DFT results

FePtP6 in C2/m by PET-OMat-S (machine-learned potential) => bulk modulus B0 144 GPa
ordered Zr0.5Hf0.5PdSi2 in Pm by PET-OMAD-S (machine-learned potential) => bulk modulus B0 141 GPa
MgTiNi4 in F-43m by r2SCAN => bulk modulus B0 173 GPa
CaSn2F6 in P-1 by r2SCAN+rVV10 => bulk modulus B0 28 GPa
K2Zn(NH2)4 (potassium tetraamidozincate) in P-1 by r2SCAN => bulk modulus B0 18 GPa
C6H4O2N2 in P-1 by r2SCAN+rVV10 => bulk modulus B0 13 GPa
YInTeSe in R3m by r2SCAN+rVV10 => bulk modulus B0 32 GPa
Nb5Ga3 in I4/mcm by PBEsol => bulk modulus B0 180 GPa
Lu8Y7FeO16(O2)8 in Cm by r2SCAN => bulk modulus B0 164 GPa
K2Li2HfS4 in C2/m, on the lattice of K2Li2HfSe4 by r2SCAN => bulk modulus B0 20 GPa
Y2Pt2Zn15 in R-3m by r2SCAN => bulk modulus B0 105 GPa
LiMg2CoFeS5 in P1 by r2SCAN => bulk modulus B0 54 GPa
NiIr3 in R-3m by r2SCAN => bulk modulus B0 327 GPa
RhPt2Zn in Cmmm by r2SCAN => bulk modulus B0 240 GPa
BaZnAl3 in I4mm by PBEsol => bulk modulus B0 57 GPa
ScAl7 in Fm-3m by r2SCAN => bulk modulus B0 90 GPa
ordered MnSe0.5Te0.5 in P3m1 by r2SCAN (remark: not the ground state) => bulk modulus B0 48 GPa
BaCu2SnSe4 (CBTSe) in Ama2 by r2SCAN+rVV10 => bulk modulus B0 44 GPa
Ni2PtGa in P4/mmm by r2SCAN => bulk modulus B0 212 GPa
Hf3Te2 in I4/mmm by r2SCAN+rVV10 => bulk modulus B0 56 GPa
monoclinic calcium carbide-II by r2SCAN+rVV10 => bulk modulus B0 58 GPa [measured: CaC2 (CaC2-I, tetragonal, I4/mmm): bulk modulus = 62 GPa (powder, in situ high-pressure XRD)]
Sr5Zn2Ga in I4/mcm by r2SCAN => bulk modulus B0 24 GPa
Na4ScSbO6 in C2 by r2SCAN => bulk modulus B0 92 GPa
SrPdWO6 in P312 by r2SCAN => bulk modulus B0 102 GPa
TaGaAl2 in I4/mmm by r2SCAN => bulk modulus B0 145 GPa
Ni2Mn3O8 in R-3m by r2SCAN+U => bulk modulus B0 165 GPa
CaMg3Ni in Cmmm by r2SCAN => bulk modulus B0 43 GPa
LaPtGe3 in I4mm by r2SCAN => bulk modulus B0 105 GPa
La2AuGaAl6 in P4mm by r2SCAN => bulk modulus B0 84 GPa
YSc5In4 in P4/mmm by r2SCAN => bulk modulus B0 65 GPa
FeO2 in P42/mnm by r2SCAN => bulk modulus B0 138 GPa
Zr3Pd4Bi4 in Pm by r2SCAN => bulk modulus B0 87 GPa